First-principles data

PBEsol+DMFT run on Y₂Co₂Ga (100) surface (space group Cmmm, no. 65), film thickness 5.6 Å finished: γ = 33.265 mJ/(mol K²)
DFT (PBEsol) run on cadmium monoxide (CdO) (space group P6₃/mmc, no. 194) finished: lowest q = 0 optical phonon frequency ν_opt (minus sign if imaginary) = 91.36 cm⁻¹, αV/3 (300 K) = 8.790 ppm/°C, Grüneisen constant γ at 300 K = 1.302, constant-pressure heat capacity at 300 K = 44.18 J/(mol K), standard entropy at 298.15 K = 56.92 J/(mol K); vs lab value: CdO (Fm-3m): linear thermal expansion coefficient 14.33 10⁻⁶/K (305 to 1005 K); CdO (monteponite, Fm-3m): standard entropy 54.8 J/(mol K) (298.15 K); CdO (rock-salt, Fm-3m): heat capacity 43.4 J/(mol K)
r2SCAN meta-GGA run on LaPdPtZn (space group R3m, no. 160) finished: distance to the convex hull = 30 meV atom⁻¹, crystal binding energy relative to isolated atoms = 4.70 eV/atom, DOS(EF) = 0.36 per eV per atom, unenhanced Sommerfeld coefficient γ = 3.44 mJ/(mol K²), crystal density = 10.21 g/cm³, spin-orbit-corrected formation energy per atom = -0.884 eV/atom
r²SCAN+U run on Ga₂CrSbO₈ (space group Cmmm, no. 65) finished: CV at 50 K = 20 J/(mol K), CV at 100 K = 72 J/(mol K), CV at 200 K = 163 J/(mol K), CV at 298 K = 217 J/(mol K), CV at 600 K = 274 J/(mol K), CV at 1000 K = 289 J/(mol K)
r2SCAN meta-GGA run on Cu5Al2 (space group Cccm) finished: distance to the convex hull = 71 meV atom⁻¹, crystal binding energy relative to isolated atoms = 3.96 eV/atom, DOS(EF) = 0.30 per eV per atom, unenhanced Sommerfeld coefficient γ = 4.90 mJ/(mol K²), crystal density = 6.99 g/cm³
PBEsol+DMFT run on MgZrRhZn (space group F-43m, no. 216) finished: γ = 6.640 mJ/(mol K²)
r2SCAN meta-GGA run on LaYCo₄P₄ (space group P4/mmm, no. 123) finished: distance to the convex hull = 0.0 meV atom⁻¹, crystal binding energy relative to isolated atoms = 5.07 eV/atom, DOS(EF) = 0.44 per eV per atom, unenhanced Sommerfeld coefficient γ = 10.5 mJ/(mol K²), crystal density = 6.58 g/cm³
r²SCAN+rVV10 run on rhombohedral elemental antimony (Sb) (space group R-3m, no. 166) finished: V(300 K) = 31.00 Å3/atom, crystal density (300 K) = 6.52 g/cm³, static bulk modulus = 35 GPa, modulus of hydrostatic compression at a temperature of 0 K = 35 GPa, modulus of hydrostatic compression at a temperature of 300 K = 32 GPa, Cp at 300 K = 24.7 J/(mol K); vs lab value: volume 29.96 Å³/atom (4 K, diffraction), density 6.684 g/cm³ (α, 293 K), bulk modulus 40.4 GPa (piston-cylinder compression), heat capacity 25.23 J/(mol K) (trigonal)
r²SCAN+rVV10 run on CrVSe₅ (space group P2₁/m, no. 11) finished: distance to the convex hull = 30 meV atom⁻¹, crystal binding energy relative to isolated atoms = 3.81 eV/atom, DOS(EF) = 0.28 per eV per atom, unenhanced Sommerfeld coefficient γ = 4.62 mJ/(mol K²), crystal density = 5.69 g/cm³
PBEsol+DMFT run on LaPdAsF (space group P4/nmm, no. 129) finished: γ = 10.376 mJ/(mol K²)
PBEsol+DMFT run on NiSbSn (space group R-3m, no. 166), -1.5% (0001) biaxial strain finished: γ = 4.395 mJ/(mol K²)
r2SCAN meta-GGA run on Y₉In₃N₂ (space group P-3m1, no. 164) finished: CV at 50 K = 132 J/(mol K), CV at 100 K = 241 J/(mol K), CV at 200 K = 308 J/(mol K), CV at 298 K = 329 J/(mol K), CV at 600 K = 344 J/(mol K), CV at 1000 K = 347 J/(mol K)
a learned potential, harmonic, at constant volume, on a structure that the potential relaxed and DFT didn't run on ordered InAs₀.₅P₀.₅ (space group P-4m2, no. 115), element: In finished: constant-volume heat capacity CV at 298 K (MLIP, harmonic approximation) = 46.0 J/(mol K)
r2SCAN meta-GGA run on Pr₂Fe₂Si₂C (space group C2/m, no. 12) finished: distance to the convex hull = 0.0 meV atom⁻¹, DOS(EF) = 0.28 per eV per atom, unenhanced Sommerfeld coefficient γ = 4.69 mJ/(mol K²), crystal density = 6.23 g/cm³, total magnetization excluding 4f moments = 0.00 μB per formula unit
r²SCAN+rVV10 run on CrTeSe (space group P21/m) finished: distance to the convex hull = 68 meV atom⁻¹, crystal binding energy relative to isolated atoms = 3.51 eV/atom, DOS(EF) = 0.42 per eV per atom, unenhanced Sommerfeld coefficient γ = 2.97 mJ/(mol K²), crystal density = 6.17 g/cm³, spin-orbit-corrected formation energy per atom = -0.525 eV/atom
DFT (PBEsol) run on YCuOSe (space group P4/nmm) finished: lowest q = 0 optical phonon frequency ν_opt (minus sign if imaginary) = 57.43 cm⁻¹, ⟨ε∞⟩ = 8.356, αV/3 (300 K) = 15.53 ppm/°C, Grüneisen constant γ at 300 K = 1.801, constant-pressure heat capacity at 300 K = 91.36 J/(mol K), standard entropy at 298.15 K = 126.36 J/(mol K)